EuV2IO9 (Pbcm, Z = 4, 100 K, diffraction) by measurement -> cell volume V 709 Å³
ErHg2 (P6/mmm, Z = 1, diffraction) by measurement -> cell volume V 68 Å³
H5C5NO (P41212, Z = 4, 295 K, diffraction) by measurement -> cell volume V 423 Å³
LaPdSb (hexagonal, ordered puckered Pd/Sb layers, P63mc, 6 atoms per cell, single crystal, 300 K, single-crystal neutron and X-ray diffraction) by measurement -> cell volume V 150 Å³